Computed values

Task: estimate the r2SCAN, for the best-conducting or the mean polarisation result for cubic MgHf3N4 [Pm-3m].
Answer: lowest plasmon excitation energy (polarization-averaged or polarized along the best-conducting direction) 2.74 eV

Task: estimate the PET-OMat-S (machine-learned potential) result for BeWO4 [F-43m].
Answer: arithmetic mean of the Voigt and Reuss shear moduli 28.85 GPa, VRH-averaged elastic modulus E 77.45 GPa, ν (Hill average) 0.342, isotropic aggregate VP 5.922 km/s, S-wave velocity of the polycrystalline material 2.900 km/s and ΘD (elastic) 353.1 K

Task: estimate the DFT (PBEsol) result for α-B2O3 [P3121].
Answer: static dielectric constant 5.6
In the lab, B2O3 (amorphous) shows a static permittivity of 3.2 (trace sodium oxide impurity).

Task: estimate the DFT (r2SCAN) result for tetragonal LaCo2B2 [I4/mmm] (under uniaxial strain of +2% in the [001] direction).
Answer: ρλ along the c-axis 12.37 10⁻¹⁶ Ω m², energy difference ΔE with respect to the unstrained lattice 2.610 meV/atom and applied uniaxial stress (σ > 0 for tension) 3.224 GPa

Task: estimate the DFT (r2SCAN) result for NaAuS2 [P-421m].
Answer: density 5.29 g/cm3 and E_coh 3.20 eV per atom

Q: What does DFT (r2SCAN) give for tetragonal Co2Pd2Pt [I4/mmm]?
A: The density is 12.86 g/cm3, the formation energy ΔEcp relative to the most competing phases is 14 meV/atom, the E_coh is 4.73 eV per atom and the Fermi-level density of states is 0.68 per eV per atom.

Task: estimate the r2SCAN+U result for orthorhombic CrVW2O8 [Cmmm].
Answer: maximum local magnetic moment 2.47 Bohr magnetons and volume magnetization μ0M 0.63 T

Q: What does DFT (r2SCAN) give for tetragonal MgBeF4 [I-4]?
A: The density is 1.57 g/cm3, the formation energy ΔEcp relative to the most competing phases is 114 meV/atom and the E_coh is 5.06 eV per atom.

Task: estimate the PET-OMat-S (machine-learned potential) result for half-Heusler lithium zinc nitride.
Answer: E_f -0.32 eV per atom
In experiments on it, the formation enthalpy is -137 kJ/mol (powder, high-temperature oxide melt drop solution calorimetry).

Q: What does GFN1-xTB (tight binding) give for rock-salt titanium carbide [Fm-3m] ((110)-plane biaxial strain: +1.6%)?
A: The energy difference ΔE with respect to the unstrained lattice is 7.703 meV/atom and the average in-plane stress (tensile positive) is 7.477 GPa.

Q: What does r2SCAN+rVV10 give for hexagonal BaCa3OCl6 [P63mc]?
A: The E_f is -2.94 eV per atom.

Task: estimate the revPBE result for the monoclinic Cu2NCl (100) surface [C2] (7.1 Å thin film).
Answer: electronic density of states near the Fermi level (within about 0.2 eV) 0.460 states/eV per atom